Simulation summary

PET-OMAD-S (machine-learned potential) predicts that Pb$_3$Sn$_2$S$_3$Te$_2$ (R3m) has a V/N of 27.7 Å^3/atom.
r2SCAN gives Li2(OH)Cl (Pnma) a V/N of 14.7 Å^3/atom.
r2SCAN gives SrNi$_5$Ge$_3$ (Cmcm) a V/N of 15.0 Å^3/atom.
LDA predicts that HfReSi (P-62m) has a V/N of 15.2 Å^3/atom.
PBEsol predicts that PrTiGe (P4/nmm) has a V/N of 20.9 Å^3/atom. Measurements on it find a volume of 22.24 Å³/atom (diffraction).
r2SCAN gives Mn$_2$FeSe$_4$ (C2/m) a V/N of 19.9 Å^3/atom.
r2SCAN+rVV10 gives BaIn$_4$I$_6$ (Cm) a V/N of 41.6 Å^3/atom.
HSE06 gives IrPt$_2$Ag (Pmmm) a V/N of 15.3 Å^3/atom.
HSE06+D3 gives Ca2SOCl2 (C2) a V/N of 23.1 Å^3/atom.
SevenNet-0 (machine-learned potential) gives MoNi3Ge2Si2 (Amm2) a V/N of 13.2 Å^3/atom.
r2SCAN predicts that YMg$_5$ (P6/mmm) has a V/N of 25.0 Å^3/atom.
HSE06 gives Ta$_2$Nb$_2$AsN$_3$ (Pmm2) (+1.6% equibiaxial strain in (001)) a V/N of 12.5 Å^3/atom.
MS2 gives dimercury difluoride (I4/mmm) a V/N of 18.5 Å^3/atom. Experiment gives it a volume of 18.25 Å³/atom (diffraction).
vdW-DF3-opt2 predicts that K$_2$PdCl$_3$Br (Amm2) has a V/N of 28.8 Å^3/atom.
r2SCAN predicts that LiFeRh$_2$ (Fm$\bar{3}$m) has a V/N of 12.6 Å^3/atom.
r2SCAN gives Rh$_3$Ga$_{16}$ (Ccce) a V/N of 16.7 Å^3/atom.
MACE-MPA-0 (machine-learned potential) predicts that tetragonal SRO327 has a V/N of 13.5 Å^3/atom. Measurements on it find a volume of 12.96 Å³/atom (diffraction).
r2SCAN gives BaPd$_2$Al$_3$ (Cmcm) a V/N of 20.2 Å^3/atom.
r2SCAN gives ordered InSb$_{0.5}$As$_{0.5}$ (P$\bar{4}$m2) (uniaxial strain ∥ [110]: +0.5%) a V/N of 31.9 Å^3/atom.
HSE06 gives MgHgZn2Se2S2 (Cm) a V/N of 23.7 Å^3/atom.
r2SCAN gives In$_2$B$_3$ (Fm$\bar{3}$) a V/N of 18.4 Å^3/atom.
r2SCAN gives CsLiB$_2$C$_{14}$ (Pmma) a V/N of 12.1 Å^3/atom.
r2SCAN+rVV10 predicts that BaTeSe$_3$ (Pnma) has a V/N of 31.2 Å^3/atom.
MS-PBEl predicts that Sn$_7$Si$_5$ (Pm) has a V/N of 28.2 Å^3/atom.
r2SCAN+D3(BJ) gives C$_{10}$H$_{10}$Cl$_4$N$_2$Zn (P2$_1$/c) a V/N of 12.2 Å^3/atom. In the lab, it shows a volume of 12.59 Å³/atom (173 K, diffraction).
LDA gives Pb2Zn2STe3 (R3m) a V/N of 31.3 Å^3/atom.
r2SCAN+rVV10 gives CoIr$_2$S$_5$ (C2/c) a V/N of 16.0 Å^3/atom.
r2SCAN+rVV10 gives LiHgGaCl4 (C2/m) a V/N of 26.8 Å^3/atom.
r2SCAN gives Sc$_2$In$_2$P$_3$F$_3$ (C2) a V/N of 20.4 Å^3/atom.
PET-OMat-S (machine-learned potential) predicts that silver gallium ditelluride (R3m) has a V/N of 32.4 Å^3/atom. Measurements on AgGaTe2 (I-42d) find a volume of 29.51 Å³/atom (diffraction).
r2SCAN predicts that ordered Ba$_{0.5}$Ca$_{0.5}$O$_2$ (P$\bar{1}$) has a V/N of 15.1 Å^3/atom.
r2SCAN predicts that InIr$_3$Te$_5$ (P2/m) has a V/N of 23.6 Å^3/atom.